Simulation summary

Q: What does DFT (r2SCAN) give for KNb2N3 (space group R-3m) (remark: the magnetic order is undecided)?
A: The net magnetic moment μ is 0.04 μ_B/atom.

Q: What does DFT (r2SCAN) give for V3Cr8Al (space group P3m1) (remark: metallic, and in good metals electrons carry most of the heat)?
A: The bulk-to-shear modulus ratio is 2.75, the longitudinal wave velocity is 7.19 km/s, the transverse wave speed c_T is 3.56 km/s, the average sound velocity is 3.99 km/s, the Debye characteristic temperature is 514 K and the amorphous limit of the lattice thermal conductivity is 1.5 W m-1 K-1.

Task: estimate the DFT (r2SCAN) result for Ca₂Cu₃In (space group Fmmm).
Answer: mean atoms-in-molecules (AIM) basin volume for Ca 14.6 Å3, mean atoms-in-molecules (AIM) basin volume for Cu 23.2 Å3 and mean atoms-in-molecules (AIM) basin volume for In 30.8 Å3

Task: estimate the HSE06 with spin–orbit coupling result for electrons in AgVTeO6 (space group P-31c).
Answer: S (300 K, doping 1e+18 cm⁻³) -540 uV/K, S (300 K, doping 1e+19 cm⁻³) -344 uV/K, S (300 K, doping 1e+20 cm⁻³) -165 uV/K and S (300 K, doping 1e+21 cm⁻³) -37 uV/K

Q: What does DFT (r2SCAN) give for LaPdAuSi2 (space group I-4m2)?
A: The principal component of the electric field gradient at the silicon site is -1.09 ×10²¹ V/m² and the electric field gradient asymmetry η at the silicon nucleus is 0.82.

Task: estimate the DFT (r2SCAN) result for CaHfN₂ (space group I4₁/amd) (remark: doubtful: the gap is so narrow that the bands may be inverted).
Answer: hole effective mass (harmonic mean over directions) 0.570 m_e

Q: What does HSE06 with spin–orbit coupling give for the AlGaP (81.25% Al)–GaP heterointerface on GaP(110)?
A: The CBM of GaP relative to Al₀.₈₁₂₅Ga₀.₁₈₇₅P is 0.495 eV, the VBM of Al₀.₈₁₂₅Ga₀.₁₈₇₅P relative to GaP is -0.473 eV, the calculated bandgap of Al₀.₈₁₂₅Ga₀.₁₈₇₅P is 2.195 eV and the calculated bandgap of GaP is 2.218 eV.

Q: What does r2SCAN+rVV10 give for C₇H₁₆AgN₃O₄ (space group P-1)?
A: The number of 4d electrons per silver atom in filled states is 9.8, the occupied Ag 4d band centre relative to the VBM is -2.02 eV, the number of 2p electrons per carbon atom in filled states is 2.9, the occupied C 2p band centre relative to the VBM is -4.87 eV, the number of 2p electrons per oxygen atom in filled states is 4.5 and the occupied O 2p band centre relative to the VBM is -3.17 eV.

As measured, C (Fd-3m) has a shear modulus of 534 GPa (diamond, natural diamond), a Young's modulus of 1200 GPa (diamond, approximate value), a Poisson's ratio of 0.07 (diamond, 298 K), a C11 of 1079 GPa (diamond, single crystal, 298 K, adiabatic) and a C12 of 125 GPa (diamond, 300 K).
Task: estimate the hybrid DFT (HSE06) result for C (space group Fd-3m).
Answer: polycrystalline shear modulus G 563 GPa, orientation-averaged Young's modulus 1207 GPa, isotropic transverse contraction ratio 0.0723, elastic stiffness c11 1137 GPa, elastic stiffness c12 137 GPa and elastic stiffness c13 137 GPa

Q: What does r2SCAN+rVV10 give for hexagonal Zr₂InN (0001) on cubic KTaO₃ (110), coincidence cell 2?
A: The smallest cross-interface atomic separation is 2.14 Å and the dipole potential step across the interface is 0.602 eV.

In experiments on MgZn3O4 (alloy, P63mc), the band gap is 3.83 eV (film, optical absorption).
Task: estimate the DFT-PBEsol result for MgZn3O4 (space group Cmmm) (-0.8% uniaxial strain along [100]).
Answer: calculated band-gap energy 1.29 eV

Q: What does hybrid DFT (HSE06) give for Zr₄Au₄AlGa₃ (space group P-43m) (uniaxial strain ∥ [001]: +2%)?
A: The volume per atom is 20.6 Å^3/atom.

Q: What does DFT (r2SCAN) give for Ce₈VS₁₇ (space group C2/m)?
A: The effective DOS N_v (T = 300 K) is 2.8e+20 cm⁻³, the energy separation to the next valence band of the same spin is 0.00 eV and the separation of the valence-band edges of the two spin channels is 0.32 eV.

Task: estimate the r2SCAN+rVV10 result for Rb2Au2ZrTe4 (space group C222).
Answer: calculated band-gap energy 1.40 eV

Q: What does PET-OMat-S (machine-learned potential) give for FeNi₉Zn₂ (space group P4/mmm) (remark: without LO-TO splitting)?
A: The highest Γ-point phonon frequency is 282 cm-1.

Q: What does DFT (r2SCAN) give for CrAu₄ (space group I4/m)?
A: The modulus of the Cr atomic spin moment with SO coupling is 3.76 μB.

Task: estimate the DFT (r2SCAN) result for Hf2PdPt (space group Amm2).
Answer: DOS(E_F) 0.48 per eV per atom

Q: What does DFT (r2SCAN) give for TiV₅C₄ (space group C2/m)?
A: The elastic stiffness constant C11 is 435 GPa, the elastic stiffness constant C12 is 122 GPa, the elastic stiffness constant C13 is 148 GPa, the elastic stiffness constant C22 is 454 GPa, the elastic stiffness constant C23 is 139 GPa and the elastic stiffness constant C33 is 386 GPa.

Task: estimate the r2SCAN+U result for ZnNiFeGaO5 (space group P-1).
Answer: calculated density 5.94 g cm⁻³ and formation energy with respect to competing phases 102 meV per atom

Q: What does DFT (r2SCAN) give for Ba₂Nb₅O₉ (space group P4/mmm)?
A: The first moment of the normalized phonon density of states is 315 cm-1, the Debye temperature from the mean phonon frequency is 605 K, the widest gap in the phonon density of states is 7 cm-1, the phonon zero-point energy E_ZP is 58.6 meV per atom and the c_v at 298 K is 0.365 kJ/(kg K).

Task: estimate the DFT (r2SCAN) result for BeAlB (space group F-43m).
Answer: interband part of Im ε(ω) at a photon energy of 0.5 eV 0.06, interband part of Im ε(ω) at a photon energy of 0.75 eV 0.01, interband part of Im ε(ω) at a photon energy of 1 eV 0.02, interband part of Im ε(ω) at a photon energy of 1.25 eV 0.01, interband part of Im ε(ω) at a photon energy of 1.5 eV 0.00 and interband part of Im ε(ω) at a photon energy of 2 eV 0.00

Task: estimate the DFT (r2SCAN) result for FeZn2Al (space group I4/mmm) (remark: metallic, and in good metals electrons carry most of the heat).
Answer: bulk-to-shear modulus ratio 1.89, longitudinal wave velocity 5.49 km/s, transverse wave speed c_T 3.06 km/s, average sound velocity 3.40 km/s, Debye characteristic temperature 430 K and amorphous limit of the lattice thermal conductivity 1.2 W m-1 K-1

Task: estimate the DFT (r2SCAN) result for La2CuAg3Sn4 (space group P-4m2).
Answer: bare Drude plasma energy 4.34 eV, lowest bare plasma energy over all polarisations 3.19 eV, lowest plasmon excitation energy 12.31 eV, −ε_1/ε_2 at 633 nm 0.02, solar absorptivity of the opaque material 42 % and daylight transmittance of a 10 nm film 25 %

Task: estimate the DFT-PBEsol result for Ge₇S₂Se₂Te₃ (space group R-3m) (remark: without LO-TO splitting).
Answer: highest Γ-point phonon frequency 232 cm-1